r2SCAN predicts that Nb2O5 [C2/m] (+3% uniaxial strain along [001]) has a calculated band gap of 3.1 eV. Measurements on Nb2O5 (phase not stated) find a band gap of 3.4 eV (n-type).

WC gives Pb<sub>3</sub>Si<sub>13</sub> [No. 160] (at 2 GPa) a calculated band gap of 0.0 eV.

HSE06 gives a (110)-oriented ScAu<sub>2</sub>Zn surface [No. 225] (6.9 Å film) a calculated band gap of 0.0 eV.

HSE06 gives AlSc<sub>3</sub>GaN<sub>5</sub> [No. 160] a calculated band gap of 1.5 eV.

DD-r²SCANH gives tetragonal SiS2 [I-42d] a calculated band gap of 4.6 eV.

r²SCAN0 predicts that Zn<sub>2</sub>AuF<sub>5</sub> [No. 15] has a calculated band gap of 4.0 eV.

r²SCAN+rVV10 predicts that MgAl<sub>2</sub>Po<sub>4</sub> [No. 164] (remark: without spin-orbit coupling) has a calculated band gap of 0.0 eV.

HSE06 predicts that C15 NbCr2 [Fd-3m] (+2.4% uniaxial strain along [110]) has a calculated band gap of 0.0 eV.

rSCAN gives HfW<sub>4</sub>Se<sub>10</sub> [No. 164] a calculated band gap of 0.0 eV.

AM05 predicts that BaSr<sub>2</sub>Hg<sub>4</sub> [No. 71] has a calculated band gap of 0.0 eV.

HSE06 gives RbNaPtS2 [Cmc21] a calculated band gap of 2.3 eV.

rVV10 predicts that CoIr<sub>2</sub>In<sub>3</sub> [No. 164] (on the lattice of CoNi2In3) has a calculated band gap of 0.0 eV.

r2SCAN predicts that RuIrGaSi [F-43m] has a calculated band gap of 0.0 eV.

r²SCAN+rVV10 predicts that AuGeTe [No. 14] has a calculated band gap of 0.0 eV.

G0W0 with spin-orbit coupling predicts that Mg<sub>2</sub>CdTe<sub>3</sub> [No. 9] has a calculated band gap of 3.0 eV.

HSE06 gives Sr2BeSi2O7 [P-421m] a calculated band gap of 6.8 eV.

BEEF-vdW gives a (11-20)-oriented Hf<sub>2</sub>Ta<sub>2</sub>C<sub>3</sub> surface [No. 160] (6.4 Å film) a calculated band gap of 0.0 eV.

HSE06 gives MnMoTeO<sub>6</sub> [No. 18] a calculated band gap of 3.2 eV.

r²SCAN+rVV10 predicts that Cs<sub>2</sub>ReI<sub>5</sub>Br [No. 107] has a calculated band gap of 1.5 eV.

HSE06 predicts that TiWMoCo [Imm2] (on the lattice of TiNbMoCo) has a calculated band gap of 0.0 eV.

PBEsol predicts that Y<sub>3</sub>LuCu<sub>4</sub>C<sub>4</sub> [No. 121] has a calculated band gap of 0.0 eV.

r²SCANh predicts that B-V2O5 [C2/c] has a calculated band gap of 2.5 eV. Measurements on V2O5 (orthorhombic Pmmn) find an optical gap of 2.11 eV (powder, 300 K, UV-vis diffuse reflectance).

r2SCAN gives TiMoSi2 [C2/m] (on the lattice of TiNbSi2) a calculated band gap of 0.0 eV.

HSE06 gives ZrTi<sub>3</sub>C<sub>2</sub>S<sub>2</sub> [No. 156] a calculated band gap of 0.0 eV.